DFT results

Ca1 Mg3 Se4 (Cm); DFT-r2SCAN; lattice constant a 15.77 Å; lattice constant b 4.326 Å; lattice constant c 7.567 Å; density 3.137 g/cm³; mean distance to the nearest neighbour 2.599 Å; β of the conventional cell 118.4 °
Al2 Os1 (I4/mmm); B3LYP; lattice constant a 3.188 Å; lattice constant c 8.312 Å; vs measured: a = 3.162, c = 8.302 Å
B2 N1 P1 (R3m); DFT-r2SCAN; lattice constant a 2.915 Å; lattice constant c 28.54 Å; density 3.158 g/cm³; mean distance to the nearest neighbour 1.688 Å; shortest distance from N to its first shell of neighbours 1.537 Å; longest distance from N to its first shell of neighbours 1.757 Å
CO2 (R-3m), at 1.5 GPa; HSE06+D3; lattice constant a 5.145 Å; density 1.823 g/cm³; mean distance to the nearest neighbour 1.162 Å; shortest distance from O to its first shell of neighbours 1.162 Å; longest distance from O to its first shell of neighbours 1.162 Å; vs measured: CO2 (cubic, Pa-3) at ambient pressure: density 1.56 g/cm³ (194 K)
Cd4 F6 O1 (P4₂/nmc); DFT-HSE06; lattice constant a 7.540 Å; lattice constant c 5.443 Å; vs measured: a = 7.499, c = 5.406 Å (293 K, diffraction)
Al2B5N5As2 (R3m), P substituting for N (site 4 of 5), 20% P; r2SCAN+rVV10; lattice constant a 2.904 Å; lattice constant c 60.42 Å; mean distance from the doped site to its 4 nearest neighbours 1.860 Å; change in volume per atom 10.64 %
1T-PdSe2 (P-3m1), at 15 GPa; DFT-PBEsol; lattice constant a 3.633 Å; lattice constant c 4.410 Å; density 8.711 g/cm³; mean distance to the nearest neighbour 2.457 Å; shortest distance from Pd to its first shell of neighbours 2.457 Å; longest distance from Pd to its first shell of neighbours 2.457 Å; vs measured: PdSe2 (distorted pyrite-type orthorhombic, Pbca) at ambient pressure: density 6.77 g/cm³
C5FeO5 (C2/c), at 4.5 GPa; r2SCAN+D3(BJ); lattice constant a 10.83 Å; lattice constant b 6.236 Å; lattice constant c 8.487 Å; density 2.402 g/cm³; mean distance to the nearest neighbour 1.197 Å; shortest distance from C to its first shell of neighbours 1.138 Å; vs measured: C5FeO5 (C2/c): a = 11.71, b = 6.8, c = 9.28 Å (X-ray diffraction, on the paper's own axes)
cubic Y2O3 (Ia-3); DFT-PBE; lattice constant a 10.657 Å; vs measured: a = 10.6 Å
Cd1 Ga1 Ir2 (Cmmm); DFT-r2SCAN; lattice constant a 4.293 Å; lattice constant b 4.296 Å; lattice constant c 6.576 Å; density 15.51 g/cm³; mean distance to the nearest neighbour 2.647 Å; mean distance from Ga to its 8 nearest neighbours 2.586 Å
Ag1 As1 Ga2 S2 (I-4m2); DFT-HSE06; lattice constant a 3.885 Å; lattice constant c 17.71 Å; density 4.798 g/cm³; mean distance to the nearest neighbour 2.391 Å; mean distance from Ag to its 4 nearest neighbours 2.570 Å
ordered Cd₀.₃₇₅Hg₀.₆₂₅O (P1); r2SCAN+D3(BJ); lattice constant a 6.107 Å; lattice constant b 6.145 Å; lattice constant c 6.764 Å; density 10.43 g/cm³; mean distance to the nearest neighbour 2.121 Å; shortest distance from Cd to its first shell of neighbours 2.277 Å